## PuSi (plutonium monosilicide) (Pnma)
DFT-PBEsol results
theoretical band gap: 0.00 eV

## C15H12AgN3O3S (P-1)
DFT-HSE06 results
theoretical band gap: 3.38 eV

## hulsite (Fe3O5B)
DFT-HSE06 results
theoretical band gap: 1.03 eV

## ordered SnSe0.25S0.25Te0.5 (Pm)
DFT-HSE06 results
theoretical band gap: 0.89 eV

## Zn4Cd2STe5 (Cm)
evGW0@r2SCAN results
theoretical band gap: 1.90 eV

## C10H10F6ClN2P (C2/m)
HSE06+D3 results
remark: doubtful: the cell may not be fully relaxed
theoretical band gap: 5.49 eV

## Cu2BaTe2 (Fddd)
DFT-HSE06 results
theoretical band gap: 1.39 eV

## CaCuGe (P4/nmm)
HSEsol results
theoretical band gap: 0.00 eV

## SrAl2O4 (strontium aluminate) (P21/c)
DFT-r2SCAN results
theoretical band gap: 5.14 eV
measured: SrAl2O4 (P21): optical gap = 6.5 eV (onset of fundamental absorption in VUV spectra)

## Cu3(TeO3)Cl3 (P-1)
DFT-HSE06 results
theoretical band gap: 1.76 eV

## CoGa2S4 (cobalt thiogallate) (I-4), parallel spins
DFT-HSE06 results
theoretical band gap: 2.69 eV

## ordered Ba0.25Sr0.75Se0.25Te0.75 (Amm2), +1% equibiaxial strain in (010)
DFT-PBEsol results
theoretical band gap: 1.58 eV

## CdUBa2O6 (Fm-3m)
DFT-HSE06 results
theoretical band gap: 3.75 eV

## MnCuNaSe2 (Cm)
DFT-r2SCAN results
theoretical band gap: 1.11 eV

## parapierrotite (TlSb5S8)
DFT-HSE06 results
theoretical band gap: 2.15 eV

## InSbF6 (C2/m), under uniaxial strain of -1.5% in the [100] direction
DFT-HSE06 results
theoretical band gap: 4.13 eV

## InNi4Y2Si3 (P-4m2)
DFT-r2SCAN results
theoretical band gap: 0.00 eV

## MgAl2S4 (magnesium thioaluminate) (Pc)
r2SCANh results
theoretical band gap: 4.97 eV
measured: MgAl2S4 (Pnma): band gap = 4.33 eV (single crystal, 13 K, optical absorption)

## Pd2YLaAs2 (P-3m1)
DFT-r2SCAN results
theoretical band gap: 0.00 eV

## La4PTe3 (Cmmm)
DFT-HSE06 results
theoretical band gap: 0.00 eV

## AgNa5As2 (P63/mmc)
DFT-HSE06 results
theoretical band gap: 0.90 eV

## (100)-oriented TaCsSBr4 surface (C2), 16.9 Å slab
DFT-HSE06 results
theoretical band gap: 3.02 eV

## MgIn14SnO24 (P-1)
DFT-HSE06 results
theoretical band gap: 2.67 eV

## Mg(OH)F (magnesium hydroxyfluoride) (Pnma)
DFT-HSE06 results
theoretical band gap: 6.99 eV

## C8H5ClN4 (P-1)
r2SCAN+rVV10 results
theoretical band gap: 2.92 eV

## LiMgNbO4 (P4122)
DFT-r2SCAN results
theoretical band gap: 4.37 eV

## V4Cu3S8 (Cm)
DFT-HSE06 results
theoretical band gap: 0.68 eV

## ordered BeSe0.375S0.625 (Cm)
DFT-HSE06 results
theoretical band gap: 4.25 eV

## Sn8CuNi (C222)
DFT-PBEsol results
theoretical band gap: 0.00 eV

## Ga2BAsS2 (P3m1)
DFT-HSE06 results
theoretical band gap: 2.10 eV

## ordered Rb1.5K0.5AuBi (Pm)
DFT-HSE06 results
theoretical band gap: 1.47 eV

## Pd5Cu2Sb (I4/mmm)
PBEsol+DMFT results
theoretical band gap: 0.00 eV